Computed values

orthorhombic Cs₂S₃ in Cmc2₁ / hybrid DFT (HSE06) / computed Eg^dir: 2.468 eV
B3 BeSe, -1.2% uniaxial strain along [110] / WC / computed Eg^dir: 4.188 eV [experiment: unstrained BeSe (zincblende, F-43m): smallest direct gap 5.5 eV (direct gap at zone centre)]
rhombohedral GaP in R3̄m / DFT (r2SCAN) / computed Eg^dir: 1.573 eV [experiment: GaP (zincblende, F-43m): smallest direct gap 2.78 eV (300 K, at zone centre)]
ZrTi3O8 in P2/m / GW (G0W0@PBE) / computed Eg^dir: 3.512 eV
rock salt SrS in Fm3̄m / PBE+D3(BJ) / computed Eg^dir: 2.946 eV [experiment: smallest direct gap 4.83 eV (NaCl type, single crystal, 2 K, direct gap at X point)]
rock salt SrSe in Fm3̄m / hybrid DFT (HSE06) / computed Eg^dir: 3.687 eV [experiment: smallest direct gap 4.47 eV (NaCl structure, 2 K, at X)]
SnO in Pmn21, +3.6% shear strain between [001] and [100] / HSE06@PBE / computed Eg^dir: 2.555 eV [experiment: unstrained SnO (P4/nmm): smallest direct gap 2.5 eV]
tetragonal CdSiAs₂ in I4̄2d, on the lattice of ZnSiAs2 / DFT (PBE) / computed Eg^dir: 1.196 eV [experiment: unstrained CdSiAs2 (I-42d): band gap 1.55 eV]